Simulation summary

- hexagonal Na2ThF6 (#189): LDA theoretical energy gap 6.78 eV
- rhombohedral BiSbTe3 (#160), 2D form, 2 layers: PBE+D3(BJ) cleavage energy E_cl 0.47 J m-2
- tetragonal strontium nickel tungstate: r2SCAN D_calc 6.99 g cm⁻³; vs measured: Sr2NiWO6 (tetragonal double perovskite, I4/m): density 6.97 g/cm³ (powder, nanostructure, 292 K, X-ray density, nanocrystalline, 49 nm crystallites, XRD Rietveld refinement)
- trigonal Pt2Al3 (#164), +3% biaxial strain in the (0001) plane: PBEsol lattice constant a 4.333 angstrom, lattice parameter c 5.091 angstrom, D_calc 9.448 g cm⁻³, mean nearest-neighbour distance 2.513 angstrom, d_min(Al–first shell) 2.483 angstrom, maximum first-shell bond length around aluminum 3.076 angstrom; vs measured: unstrained Pt2Al3 (Ni2Al3 type, P-3m1): a = 4.208, c = 5.172 Å; unstrained Pt2Al3 (phase not stated): density 9.862 g/cm³ (phase stable below 1794 K, X-ray)
- Al3PAs2 (I-4m2): PBEsol volume per atom 22.1 Å³/atom
- tetragonal lithium calcium germanate (#121): RPBE formation energy per atom -2.21 eV per atom
- cubic platinum dibismuthide, (001) surface plane, 13.4 Å film: rev-vdW-DF2 N(E) within ~0.2 eV of E_F 0.364 states/eV per atom
- tetragonal NiGe3P4 (#121): HSE06 theoretical energy gap 0.38 eV
- tetragonal NaSnSi (#129): r2SCAN formation energy per atom 0.11 eV per atom
- PtCuAl2 (P2/m): PET-OMAD-S (machine-learned potential) (remark: without LO-TO splitting) maximum zone-center phonon frequency (no LO-TO splitting) 358 1/cm
- trigonal Cd2HgS2Se (#156), In_Cd center (next to 3 S and 1 Se), 1 in 8: r2SCAN lattice constant a 4.250 angstrom, lattice parameter c 10.43 angstrom, doped-site bond distance d_avg, averaged over the 4 nearest neighbours 2.575 angstrom, volume change per atom 1.317 %
- NaLaGeSe4 (P21): r2SCAN+rVV10 D_calc 4.81 g cm⁻³, energy above the convex hull of competing phases 22 meV per atom, crystal binding energy relative to isolated atoms 4.19 eV per atom
- triclinic CsFeO3 (#2): r2SCAN+U volume per atom 16.9 Å³/atom
- hexagonal KZnP (#187), on the lattice of KZnAs: AM05 hole effective mass m_h* harmonically averaged over directions 0.207 m0
- CoMnSiO4 (Cc), double counting: following, kelvin: 600: PBEsol+DMFT at 600 K share of the density of states projected onto magnetic ions at the poorer gap edge in dynamical mean-field theory (0 if there is no gap or a wide band sets it) 0.0 %
- CaMg2F6 (I4/mmm): r2SCAN D_calc 3.37 g cm⁻³, energy above the convex hull of competing phases 145 meV per atom, crystal binding energy relative to isolated atoms 5.02 eV per atom
- MnTe (Cmcm), I substituting for Te, 1 in 16: r2SCAN (remark: doubtful: it includes the strain energy of another functional's geometry) substitution energy -0.25 eV
- trigonal CoOsIr2 (#164): PBEsol D_calc 19.84 g cm⁻³, electronic density of states at the Fermi level N(E_F) 1.06 per eV per atom
- tetragonal MnRhIr (#123): r2SCAN maximum atomic magnetic moment μ_max 3.59 Bohr magnetons, saturation magnetic polarisation J_s 0.00 T, absolute value of the spin polarization at E_F 0.0 %, FM stabilisation energy against the most favourable competing order -342 meV per magnetic atom
- TiTaCu2 (P-6m2): PBEsol frequency of the lowest Γ-point optical mode (negative values denote imaginary frequencies) 67.04 1/cm
- NiPd2Zn (P4/mmm): r2SCAN D_calc 10.46 g cm⁻³, crystal binding energy relative to isolated atoms 3.87 eV per atom, electronic density of states at the Fermi level N(E_F) 0.411 per eV per atom
- rhombohedral graphite (carbon), 2D form, 1 layer: PBEsol (remark: doubtful: it includes the strain energy of another functional's geometry) cleavage energy E_cl 0.02 J m-2
- orthorhombic potassium metavanadate (#57): HSE06 theoretical energy gap 4.65 eV; vs measured: band gap 3.1 eV (powder, 295 K, diffuse reflectance)
- MoB4 (R-3m): r2SCAN total magnetic moment per atom 0.00 Bohr magnetons per atom